Calculated properties

compound & space group & case & theory & remark & result & observed \\
\hline
MnAgZn6 & P4/mmm & - & DFT (r2SCAN) & - & mean Bader basin volume (Mn) 12.9 Å³; mean Bader basin volume (Ag) 17.6 Å³; mean Bader basin volume (Zn) 14.1 Å³ & - \\
BaSr23Sn4O32 & Cmmm & - & r2SCANh & - & theoretical band gap 3.6 eV & - \\
Sc6RuSn2 & P-62m & - & DFT (r2SCAN) & - & net magnetic moment 0.1 μB/atom & - \\
KScGe2O6 & C2/c & - & DFT (r2SCAN) & - & theoretical least direct gap 4.52 eV & - \\
2H-NbTe2 & - & - & r2SCAN+rVV10 & - & states at Fermi level with spin-orbit coupling 0.56 per eV per atom & - \\
FeB4 on 3C-SiC(001) & - & - & r2SCAN with HSE06 band edges & this method failed its lab check & electron barrier 0.76 eV; hole barrier 1.46 eV & - \\
ordered AgIn0.5Al0.5O2 & P-3m1 & missing silver atom, reservoirs: phases into which the host would decompose & r2SCAN with HSE06 band edges & further charges may be stable & formation energy with Fermi level at valence band top (charge 0) 2.17 eV; formation energy with Fermi level at valence band top (charge -1) 2.44 eV & - \\
NdGeBO5 & P2_1/c & - & DFT (r2SCAN) & - & mean electron effective mass 0.53 m_e & - \\
AgCu3F6 & C2/m & - & r2SCAN+U & - & nearest neighbours (Cu–F) 1.91 Å; nearest neighbours (Ag–F) 2.47 Å & - \\
Au(111)/Pd3P2S8(0001) stack & - & - & r2SCAN+rVV10 & - & shortest distance across 2.48 Å; interface dipole 0.291 eV & - \\
GaTi3N2 & P6_3/mmc & (20-21) slab & DFT (r2SCAN) & - & surface energy 1.8 J/m2 & - \\
La3RuAl3Si2 & P-62m & - & DFT (r2SCAN) & - & theoretical band gap 0.0 eV & - \\
double perovskite Ca2ScSbO6 & - & (010) slab, film thickness 11.3 Å & DFT (LDA) & doubtful: it includes the strain energy of another functional's geometry & surface energy 1.6 J/m2 & - \\
TiMnCoGa & Pmmm & - & DFT (r2SCAN) & - & colour CIELAB (L*) 78; colour CIELAB (a*) 0.00; colour CIELAB (b*) 0.00; colour CIELAB (C*) 0.00 & - \\
α-B & - & - & DFT (r2SCAN) & - & energy above hull 0.0 meV/atom; cohesive energy 6.19 eV/atom; density 2.48 g/cm³ & B (phase not stated): cohesive energy = 565 kJ/mol (atomisation enthalpy at 298 K), density = 2.3 g/cm³ (crystalline) \\
beta-Si3N4 & P63/m & O on N's site next to a vacancy of N & hybrid DFT (HSE06) & the host may rearrange around O_N–v_N(-3); the host may rearrange around O_N(-1) & binding energy (positive if they attract) (O_N(-1) + v_N(-2) → O_N–v_N(-3)) 1.00 eV & - \\
DyZn5 & P6/mmm & (21-31) surface & DFT (r2SCAN) & - & work function 4.2 eV & - \\
TiN & R3m & - & r2SCAN+SOC & - & volume 10 Å³/atom & TiN (Fm-3m): volume = 9.49 Å³/atom (diffraction) \\
K2CeBr4Cl2 & C2/m & - & r2SCAN+rVV10 & - & electrons per atom (filled shells, K 3p) 6.0; band centre from the valence band top (filled shells, K 3p) -12.04 eV; electrons per atom (filled shells, Ce 5d) 2.1; electrons per atom (filled shells, Ce 4f) 1.0; band centre from the valence band top (filled shells, Ce 4f) -0.77 eV; electrons per atom (filled shells, Br 4p) 5.4 & - \\
groatite (NaCaMn2(HPO4)2(PO4)) & - & - & r2SCAN+U & - & electrons per atom (filled shells, O 2p) 5.1; band centre from the valence band top (filled shells, O 2p) -4.18 eV & - \\
RaSrPb2O6 & Pmc2_1 & - & DFT (r2SCAN) & - & field gradient Vzz (Pb) 2.27 ×10²¹ V/m²; field gradient's asymmetry (Pb) 0.51 & - \\
ScTi5 & C2/c & - & DFT (r2SCAN) & - & plasma frequency 2.10 eV; rms Fermi velocity 1.97 ×10⁵ m/s; resistivity times mean free path 25.4 ×10⁻¹⁶ Ω m²; lowest plasma frequency 1.85 eV; highest plasma frequency 2.40 eV; resistivity times mean free path along best axis 22.4 ×10⁻¹⁶ Ω m² & - \\
PtP2(100)/orthorhombic SrZrO3(010) stack & - & - & r2SCAN+rVV10 & - & work of separation 1.40 J/m²; shortest distance across 1.64 Å; interface dipole 2.17 eV & - \\
Cs2FeF5 & P4/mmm & same cell size and shape as Rb2FeF5 & DFT (r2SCAN) & - & net magnetic moment 0.0 μB/atom & - \\